Computed values

Formula	Symmetry	System	experiment	Functional	Remark	Result
CuBr with 10% CuI, doped with 10^16.5 cm⁻³ Li, grown at 190 °C with anion share 1	-	-	-	HSE (33% exact exchange) defect energies in mass action	an upper limit	log10(compensating charge concentration [cm^-3]) 12
LaNi2GeP	I4mm	-	-	DFT-PBEsol	-	line resistivity at 8 nm linewidth and 300 K (square cross-section) 22.1 μΩ-cm
AgCdBS3	C222_1	-	-	r2SCANh	-	calculated direct gap E_g^dir 2.87 eV; density ρ 4.79 g/cc
GeSiC2	R3m	+1.6% biaxial strain in the (0001) plane	-	GFN1-xTB (tight binding)	-	hole conductivity effective mass (directional harmonic mean) 0.451 m₀; strain energy E_s 7.677 meV atom⁻¹; mean in-plane stress σ_∥ (positive = tensile) 6.131 GPa
Y2GeI2	R-3m	-	-	hybrid DFT (HSE06)	-	calculated bandgap energy 0.58 eV
MnFe2Al	I4/mmm	chromium substitutional on manganese, 1 in 8	-	DFT-PBEsol	-	length of lattice vector a 3.953 angstrom; lattice parameter c 5.609 angstrom; average distance from the dopant site to its 8 nearest neighbors 2.404 angstrom; volumetric strain based on volume per atom 0.039 %
RhCuBe2	Fm-3m	-	-	DFT-PBEsol	-	density ρ 7.72 g/cc; DOS at the Fermi level 0.32 per eV per atom
Ba2CaWO6	I4/m	-	-	DFT-PBE	-	low-frequency dielectric constant 29.1
Ba2FeCrO8	P21/m	-	-	DFT (r2SCAN)	-	calculated direct gap E_g^dir 1.82 eV
TaNbTe8	P422	-	-	DFT-PBE	-	elastic-constant Debye temperature T_D 179.2 K
KVBr6	R-3	-	-	r2SCAN+rVV10	-	density ρ 4.13 g/cc; energy relative to competing phases 59 meV atom⁻¹; cohesive energy 2.88 eV per atom
AlB2-type ZrB2	P6/mmm	-1.6% biaxial strain in the (11-20) plane	-	DFT (r2SCAN)	-	wavenumber of the lowest-lying optical phonon at the Brillouin zone centre (negative if imaginary) 464.8 cm⁻¹; λ_ep 0.123; electron mean free path at 300 K 51.64 nm
Ni2CuGa	I4/mmm	no spin	-	DFT (r2SCAN)	-	cell volume per atom 11.3 Å³ per atom
Cu2SiTe2S	Cc	-	-	r2SCAN+rVV10	-	density ρ 5.46 g/cc; energy relative to competing phases 97 meV atom⁻¹; cohesive energy 3.70 eV per atom
RbPoF5	I4mm	-	-	DFT (r2SCAN)	-	density ρ 2.85 g/cc; cohesive energy 3.52 eV per atom
AuGa2	Fm-3m	-1.2% uniaxial strain along [001]	unstrained AuGa2 (Fm-3m): volume = 18.57 Å³/atom (diffraction)	DFT-PBEsol	-	cell volume per atom 18.8 Å³ per atom